DFT results

r2SCAN meta-GGA gives TiCuAuZn (F-43m, no. 216) an energy above hull of 28 meV/atom, a cohesive energy of 3.65 eV/atom, a states at Fermi level of 0.43 per eV per atom, an unenhanced Sommerfeld coefficient of 4.08 mJ/(mol K²), a density of 10.54 g/cm³ and a formation energy with spin-orbit coupling of -0.302 eV/atom.

Experimentally, SrMoO4 (I41/a) has a heat capacity of 116.7 J/(mol K) (298.15 K, low-temperature calorimetry). r2SCAN meta-GGA gives SrMoO4 (strontium molybdate(VI)) (Cmcm, no. 63) an isochoric heat capacity (50 K) of 30.0 J/(mol K), an isochoric heat capacity (100 K) of 63.6 J/(mol K), an isochoric heat capacity (200 K) of 97.8 J/(mol K), an isochoric heat capacity (298 K) of 114.6 J/(mol K), an isochoric heat capacity (600 K) of 136.8 J/(mol K) and an isochoric heat capacity (1000 K) of 144.6 J/(mol K).

r2SCAN+rVV10 gives La2TeI2 (R-3m, no. 166) an energy above hull of 0.0 meV/atom, a cohesive energy of 4.51 eV/atom, a states at Fermi level of 0.51 per eV per atom, an unenhanced Sommerfeld coefficient of 6.00 mJ/(mol K²), a density of 5.68 g/cm³ and a formation energy with spin-orbit coupling of -1.722 eV/atom.

r2SCAN meta-GGA predicts that BaY2O4 (barium yttrium oxide) (Cmcm, no. 63) has a vibrational entropy (50 K) of 12.6 J/(mol K), a vibrational entropy (100 K) of 44.1 J/(mol K), a vibrational entropy (200 K) of 112.0 J/(mol K), a vibrational entropy (298 K) of 167.3 J/(mol K), a vibrational entropy (600 K) of 278.6 J/(mol K) and a vibrational entropy (1000 K) of 365.4 J/(mol K).

r2SCAN+U predicts that CrNbO4 (chromium orthoniobate) (I41md, no. 109) has an isochoric heat capacity (50 K) of 9.6 J/(mol K), an isochoric heat capacity (100 K) of 36.0 J/(mol K), an isochoric heat capacity (200 K) of 83.4 J/(mol K), an isochoric heat capacity (298 K) of 109.8 J/(mol K), an isochoric heat capacity (600 K) of 137.4 J/(mol K) and an isochoric heat capacity (1000 K) of 145.2 J/(mol K).

r2SCAN meta-GGA gives Sr2Ir4AlSi3 (P-4m2, no. 115) an energy above hull of 41 meV/atom, a cohesive energy of 5.86 eV/atom, a states at Fermi level of 0.37 per eV per atom, an unenhanced Sommerfeld coefficient of 8.7 mJ/(mol K²), a density of 9.85 g/cm³ and a formation energy with spin-orbit coupling of -0.873 eV/atom.

As measured, SiO2 (alpha, P3121) has a heat capacity of 44.43 J/(mol K) (298 K). r2SCAN, harmonic, at constant volume predicts that SiO2 (I-42d) has a harmonic heat capacity at 298 K by r2SCAN of 44.1 J/(mol K).

PBEsol+DMFT gives cubic perovskite BaNbO3 an electronic heat capacity coefficient γ of 4.425 mJ/(mol K²).

r2SCAN+rVV10 predicts that ZrSnPo (P4/nmm, no. 129) has an energy above hull of 0.0 meV/atom, a cohesive energy of 4.60 eV/atom, a states at Fermi level of 0.18 per eV per atom, an unenhanced Sommerfeld coefficient of 1.29 mJ/(mol K²), a density of 9.09 g/cm³ and a formation energy with spin-orbit coupling of -0.578 eV/atom.

r2SCAN meta-GGA gives ScIn2S4 (Imma, no. 74) an energy above hull of 83 meV/atom, a cohesive energy of 4.13 eV/atom, a states at Fermi level of 0.40 per eV per atom, an unenhanced Sommerfeld coefficient of 6.58 mJ/(mol K²) and a density of 4.09 g/cm³.

r2SCAN+rVV10 gives Cr4TiTe8 (P-3m1, no. 164) an energy above hull of 15 meV/atom, a cohesive energy of 3.60 eV/atom, a states at Fermi level of 0.21 per eV per atom, an unenhanced Sommerfeld coefficient of 6.2 mJ/(mol K²), a density of 6.42 g/cm³ and a formation energy with spin-orbit coupling of -0.523 eV/atom.

r2SCAN+rVV10 predicts that Rb2ZrAs2S6 (P-3, no. 147) has a vibrational entropy (50 K) of 64 J/(mol K), a vibrational entropy (100 K) of 155 J/(mol K), a vibrational entropy (200 K) of 296 J/(mol K), a vibrational entropy (298 K) of 393 J/(mol K), a vibrational entropy (600 K) of 576 J/(mol K) and a vibrational entropy (1000 K) of 715 J/(mol K).

PBEsol+DMFT predicts that a slab cut parallel to the (010) plane of Ru2CuAl3 (~12 Å slab cut parallel to {110} of the cubic parent structure, with Ir occupying the outermost Ru sites) has an electronic heat capacity coefficient γ of 5.136 mJ/(mol K²).

PBEsol+DMFT gives Nb2Si (I4/mcm, no. 140) (using the Mo2Si cell parameters) an electronic heat capacity coefficient γ of 4.905 mJ/(mol K²).

r2SCAN meta-GGA predicts that BaPtZn (Pnma, no. 62) has an energy above hull of 51 meV/atom, a cohesive energy of 3.75 eV/atom, a states at Fermi level of 0.32 per eV per atom, an unenhanced Sommerfeld coefficient of 2.31 mJ/(mol K²), a density of 8.63 g/cm³ and a formation energy with spin-orbit coupling of -0.651 eV/atom.

PBEsol+DMFT predicts that TiP (titanium(III) phosphide) (I41md, no. 109) has an electronic heat capacity coefficient γ of 6.620 mJ/(mol K²).

Measurements on LaFe2Ge2 (I4/mmm) find a band gap of 0 eV (a metal, no gap) and a Sommerfeld coefficient of 36 mJ/(mol K²) (from the heat capacity). PBEsol+DMFT at 600 K with a fixed double counting, paramagnetic gives LaFe2Ge2 (I4/mmm) (double counting: fixed, bands: pbesol, kelvin: 600) a paramagnet's gap by DMFT of 0.0 eV, a mass enhancement by DMFT of 3.40, an electronic heat capacity coefficient γ by DMFT, per formula unit of 46.0 mJ/(mol K²), a paramagnet's largest lasting local moment along one axis by DMFT of 1.67 μB and a largest instantaneous local moment along one axis by DMFT of 2.30 μB.

r2SCAN meta-GGA gives La2GaAl2 (C2/m, no. 12) an energy above hull of 46 meV/atom, a cohesive energy of 4.13 eV/atom, a states at Fermi level of 0.63 per eV per atom, an unenhanced Sommerfeld coefficient of 7.45 mJ/(mol K²) and a density of 5.07 g/cm³.

DFT (PBEsol) gives TiCuAl2 (P4/mmm, no. 123) a lowest optical phonon at the zone centre (negative if imaginary) of 163.0 cm⁻¹, a mean linear thermal expansion coefficient at 300 K of 11.50 10⁻⁶/K, a mean Grüneisen parameter at 300 K of 1.651, a heat capacity at constant pressure at 300 K of 91.84 J/(mol K) and an entropy at 298.15 K of 102.72 J/(mol K).

r2SCAN+rVV10 gives a-Zr0.72Zn0.28O1.72 (remark: a learned potential made the glass) a vibrational entropy at 300 K of 2.38 k_B per atom and a zero-point energy of 65.6 meV/atom.

r2SCAN, harmonic, at constant volume predicts that TiIr2Zn (Fm-3m) (element: Zn) has a harmonic heat capacity at 298 K by r2SCAN of 92.8 J/(mol K).

r2SCAN meta-GGA predicts that Sc3AuZn (Cmcm, no. 63) has an energy above hull of 85 meV/atom, a cohesive energy of 3.90 eV/atom, a states at Fermi level of 0.56 per eV per atom, an unenhanced Sommerfeld coefficient of 6.55 mJ/(mol K²), a density of 6.55 g/cm³ and a formation energy with spin-orbit coupling of -0.525 eV/atom.

r2SCAN meta-GGA predicts that Mg2Pt3Al5 (Cmc21, no. 36) has an energy above hull of 81 meV/atom, a cohesive energy of 4.64 eV/atom, a states at Fermi level of 0.30 per eV per atom, an unenhanced Sommerfeld coefficient of 7.2 mJ/(mol K²), a density of 7.70 g/cm³ and a formation energy with spin-orbit coupling of -0.794 eV/atom.

r2SCAN meta-GGA predicts that LiAcPt2In (I-4m2, no. 119) has an energy above hull of 0.0 meV/atom, a cohesive energy of 4.74 eV/atom, a states at Fermi level of 0.35 per eV per atom, an unenhanced Sommerfeld coefficient of 4.10 mJ/(mol K²), a density of 11.3 g/cm³ and a formation energy with spin-orbit coupling of -0.939 eV/atom.